Calculated properties

[DFT (PBE)] cubic SnNi₄V₄Si₃ (P4̄3m): calculated band-gap energy = 0.00 eV
[HSE06 hybrid DFT] trigonal TiHfS₄ (P3̄m1): calculated band-gap energy = 1.21 eV
[HSE06 hybrid DFT] orthorhombic TaMgLiO₄ (Cmcm): calculated band-gap energy = 5.83 eV
[HSE06 hybrid DFT] orthorhombic CaFrI₃ (Cmcm): calculated band-gap energy = 4.50 eV
[HSE06+D3] As2O3 (P321): calculated band-gap energy = 3.94 eV; vs measured: As2O3 (phase not stated): band gap 4.0 eV (approximate value)
[r2SCAN meta-GGA] NaCl-type ruthenium monohydride: calculated band-gap energy = 0.00 eV
[DFT (PBE)] antifluorite dirhodium phosphide: calculated band-gap energy = 0.00 eV; vs measured: band gap 0 eV (C1, a metal, no gap)
[rSCAN] carobbiite (potassium fluoride): calculated band-gap energy = 6.95 eV; vs measured: band gap 10.72 eV (NaCl structure)
[r2SCAN+D4] tetragonal IrLiH₈ (I4̄): calculated band-gap energy = 5.05 eV
[LDA (VWN)] zinc-blende ZnSe (F-43m), +2% biaxial strain in the (001) plane, other dimensions held: calculated band-gap energy = 0.91 eV; vs measured: unstrained ZnSe (F-43m): band gap 2.6 eV (300 K)
[DFT (PBE)] hexagonal Nb₂Ta₄C₃N₃ (P6̄2m), (1,1) superlattice: calculated band-gap energy = 0.00 eV
[HSE06 hybrid DFT] cubic BiAuCa: calculated band-gap energy = 0.00 eV
[HSE06 hybrid DFT] tetragonal SnTl₄S₃ (I4/mcm): calculated band-gap energy = 0.00 eV
[r2SCAN+rVV10] triclinic Tl₄Cs₂SbF₉ (P1): calculated band-gap energy = 3.61 eV
[HSE06 hybrid DFT] Li2BeSiO4 (Pc): calculated band-gap energy = 8.04 eV
[DFT (PBE)] double perovskite Ca₂NaIO₆: calculated band-gap energy = 2.65 eV
[G0W0 with spin-orbit coupling] cubic Tl₂SBr₆ (Fm3̄m): calculated band-gap energy = 2.28 eV
[r2SCAN meta-GGA] Na3Ir(NO2)6 (R-3m): calculated band-gap energy = 3.01 eV
[HSE06 hybrid DFT] monoclinic NaYI₄O₁₂ (Cc): calculated band-gap energy = 4.61 eV
[HSE06 hybrid DFT] Sb2PoTe2 (R-3m): calculated band-gap energy = 0.08 eV
[HSE06 hybrid DFT] RbBeNbO4 (P63): calculated band-gap energy = 6.13 eV
[HSE06 hybrid DFT] orthorhombic zirconia (Pbcm): calculated band-gap energy = 5.49 eV; vs measured: ZrO2 (phase not stated): band gap 5.8 eV (gate oxide)
[r2SCANh] monoclinic HfYO₃F (P2₁/c): calculated band-gap energy = 5.88 eV
[DD-r2SCANH with spin-orbit coupling] orthorhombic YSI (Pmmn): calculated band-gap energy = 4.14 eV
[HSE06+D3] tetragonal InPS₄ (I4̄): calculated band-gap energy = 3.54 eV; vs measured: band gap 3.44 eV
[HSE06 hybrid DFT] orthorhombic germanium difluoride (Pnma): calculated band-gap energy = 5.12 eV
[HSE06 hybrid DFT] tetragonal PdK₂Br₅ (P4/m): calculated band-gap energy = 1.12 eV
[DFT-LDA] cubic GaNi (Pm3̄m), keeping the RuGa lattice: calculated band-gap energy = 0.00 eV
[r2SCAN+rVV10] CuTe (R-3m): calculated band-gap energy = 0.00 eV
[HSE06@PBE] monoclinic GeSi₄ (C2): calculated band-gap energy = 1.09 eV; vs measured: Si0.8Ge0.2 (alloy, amorphous): optical gap 1.62 eV (film, hydrogenated (a-Si1-xGex:H), glow discharge)
[HSEsol] MgHgO2 (P-4m2): calculated band-gap energy = 1.14 eV
[DFT (PBEsol)] gallium phosphide, biaxially strained by -3% in the (111) plane, cell otherwise fixed: calculated band-gap energy = 1.18 eV; vs measured: unstrained GaP (sphalerite, F-43m): band gap 2.35 eV (298 K)